Experimental results

| compound | volume of the unit cell [Å³], measured |
|---|---|
| MnH8C6SN2O4 (Cmcm, Z = 4, 293 K, diffraction) | 830 |
| C3H3O3F4 (C2/c, Z = 8, 293 K, diffraction) | 1150 |
| Ho2NiB4O10 (P21/c, 34 atoms per cell, diffraction) | 307 |
| Cr2H12C3N2O7 (Pnma, 104 atoms per cell, 293 K, diffraction) | 961 |
| Yb6Ti4Al43 (P63/mcm, Z = 2, 293 K, diffraction) | 1890 |
| Y2O3 (Ia-3, 80 atoms per cell, 298 K, diffraction) | 1210 |
| K3NdSi6O15 (Pbam, 100 atoms per cell, diffraction) | 1750 |
| IrSbSe (pyrite type, P213, 12 atoms per cell, 298 K, ordered) | 236 |
| SnH5CI3N2 (Amm2, Z = 2, 340 K, diffraction) | 507 |
| CaCdSn (P-62m, Z = 3, single crystal, powder XRD) | 237 |
| TmS (NaCl type, Fm-3m, Z = 4, 298 K) | 158 |
| Cs2UPt3Se6 (Fmmm, 96 atoms per cell, 100 K, diffraction) | 2730 |
| SmCu2Ge2 (CeAl2Ga2 type, I4/mmm, Z = 2) | 171 |
| CdH5C5NCl2O (C2/c, Z = 4, 293 K, diffraction) | 772 |
| ZnHg(SCN)4 (I-4, 28 atoms per cell, X-ray diffraction) | 539 |
| C14H8Cd3N10S6 (P-1, Z = 1, 293 K, diffraction) | 625 |
| Li2MnSiO4 (Pmn21, Z = 2, powder) | 171 |
| BaO (Fm-3m, Z = 4, powder, X-ray diffraction) | 168 |
| Cs2TeI6 (Fm-3m, 36 atoms per cell, single crystal, 293 K, single-crystal X-ray diffraction) | 1600 |
| InNi (CsCl type, Pm-3m, Z = 1) | 30 |
| Ag (fcc, Fm-3m, 4 atoms per cell) | 68 |
| Y3Sc2Al3O12 (Ia-3d, Z = 8) | 1870 |
| La2Zr2O7 (cubic pyrochlore, Fd-3m, Z = 8, 300 K, powder XRD) | 1260 |
| MnH8C6S2O4 (P21212, 42 atoms per cell, 294 K, diffraction) | 439 |